Simulation summary

When Ca and Sn on each other's sites in CaSnO3 (R-3) (charge: 0) is calculated with DFT (r2SCAN), the site-exchange energy for two neighboring atoms is 2.15 eV.
We ran DFT (r2SCAN) on Fe3Ni13 (#187) and found that its rigidity modulus is 102 GPa, its modulus of elasticity is 264 GPa, its lateral contraction ratio ν is 0.29, its theoretical density is 8.97 g/cm^3, its hydrostatic bulk modulus is 211 GPa and its universal elastic anisotropy (A_U) is 0.20.
When GeRuS (#31) is calculated with DFT (r2SCAN), the hull distance is 20 meV per atom, the cohesive energy per atom is 4.86 eV atom⁻¹ and the theoretical density is 7.15 g/cm^3.
When TiTaFeRu (#99) is calculated with DFT (r2SCAN), the μ_0M is 0.18 T and the spin polarization ratio at the Fermi level is 50 %.
We ran DFT (r2SCAN) on V6MoFe (#65) and found that its molybdenum site moment is -0.15 μ_B and its iron site moment is -1.62 μ_B.
We ran r2SCAN+rVV10 on CdSn2F6·6H2O (P-1) and found that its single-crystal elastic constant C11 is 25.8 GPa, its single-crystal elastic constant C12 is 11.5 GPa, its single-crystal elastic constant C13 is 14.4 GPa, its single-crystal elastic constant C22 is 22.1 GPa, its single-crystal elastic constant C23 is 12.5 GPa and its single-crystal elastic constant C33 is 26.9 GPa.
When Ca2PbHfO6 (#14) is calculated with DFT (r2SCAN), the hole effective mass along b is 3.0 m_e, the hole eff. mass (12° from bc-plane normal) is 3.8 m_e and the effective mass of holes at 12° to the c-axis is 6.1 m_e.
We ran DFT (r2SCAN) on Ni2BiAs (#57) and found that its PDOS(E_F) of nickel 3d orbitals per eV per atom of Ni is 0.63, its PDOS(E_F) of bismuth 6s orbitals per eV per atom of Bi is 0.064, its PDOS(E_F) of bismuth 6p orbitals per eV per atom of Bi is 0.37, its PDOS(E_F) of arsenic 4s orbitals per eV per atom of As is 0.070 and its PDOS(E_F) of arsenic 4p orbitals per eV per atom of As is 0.43.
We ran r2SCAN+rVV10 on the orthorhombic PtSi(101)/hexagonal Mg(0001) interface and found that its work of separation per unit area is 2.56 J/m^2, its minimum interfacial distance is 2.68 Å and its work function of PtSi minus that of Mg is 1.17 eV.
When Li2In2SiS6 (#9) is calculated with DFT (r2SCAN), the refractive index n_b (E ∥ b) is 2.086, the refractive index for light polarized at θ = 54° from z and φ = 0° from x is 2.164 and the refractive index for light polarized at θ = 36° from z and φ = 180° from x is 2.237.
When the (20-1) surface of Ag2Ga2TeSe3 (#5) (outermost layer Se, subsurface Ga, from the bulk band edges) is calculated with hybrid DFT (HSE06), the surface electron affinity is 4.5 eV.
When BaB2ZrO6 (#148) is calculated with DFT (r2SCAN), the volume per atom is 13 Å³ per atom. Experiment gives BaB2ZrO6 (R3c) a volume of 13.07 Å³/atom (diffraction).
We ran r2SCAN+rVV10 on AgScSnSe4 (#74) and found that its mean on-site interatomic force constant (IFC) for Ag is 59 N/m, its mean on-site interatomic force constant (IFC) for Sc is 108 N/m, its mean on-site interatomic force constant (IFC) for Sn is 124 N/m and its mean on-site interatomic force constant (IFC) for Se is 109 N/m.
When PdS2O6F2 (#147) is calculated with r2SCAN+rVV10, the pressure coefficient of the band gap dE_g/dP is -8.3 meV/GPa, the calculated ∂E_g/∂(ln V) is 0.19 eV, the calculated volume deformation potential of the minimum direct band gap is -0.62 eV, the logarithmic derivative of the magnetic moment with respect to volume is 0.00 and the hydrostatic bulk modulus is 23.3 GPa.
We ran DFT (r2SCAN) on BaAu2Zn9 (#141) and found that its CIE L* is 85, its CIELAB a* is -2, its b* is 1 and its C*_ab is 2.
When Mn2Fe3Al3 (#71) is calculated with PBEsol+DMFT, the long-time d-shell moment in the paramagnet (maximum over sites) is 0.623 μ_B, the maximum instantaneous local moment of a d shell is 2.117 μ_B and the m*/m_band is 1.586.
When AuF2 (#140) is calculated with DFT (r2SCAN), the mean net atomic charge of Au from Bader analysis is 1.18 e and the mean net atomic charge of F from Bader analysis is -0.59 e.
We ran hybrid DFT (HSE06) on NiAs-type FeS and found that its calculated direct band gap is 1.68 eV. When FeS (P-62c) is measured, the band gap is 0.1 eV (p-type).
When GeSi8C3 (#156) is calculated with hybrid DFT (HSE06) (remark: doubtful: it includes the strain energy of another functional's geometry), the ΔE_f is 0.4 eV atom⁻¹.
When CsK2Cu2F7 (#139) is calculated with r2SCAN+U, the net magnetic moment μ is 0.0 μB per atom.
We ran DFT (r2SCAN) on SrPd2GaAs (P4/nmm) and found that its absorption cross section per particle volume (C_abs/V) for a small sphere immersed in water, 400 to 700 nm is 34 μm²/μm³ and its absorption cross section per particle volume (C_abs/V) for a small sphere immersed in water, 700 to 1350 nm is 6.0 μm²/μm³.
We ran r2SCAN+rVV10 shifted to the HSE06 gap on Ba6BiP3 (#11) and found that its calculated E_onset − E_g is 0.04 eV, its direct absorption edge (α = 10 μm⁻¹) is 2.00 eV, its direct absorption coefficient at 589 nm is 12 per μm and its theoretical maximum power conversion efficiency of a 0.5 μm thick solar cell from direct absorption is 27.9 %.
We ran DFT (r2SCAN) on ScAl3C3 (#194) and found that its ε(0) is 132.
We ran hybrid DFT (HSE06) on YHf2N3 (#164) and found that its near-Fermi-level density of states (DOS, window half-width ≈ 0.2 eV) is 0.204 states/eV per atom.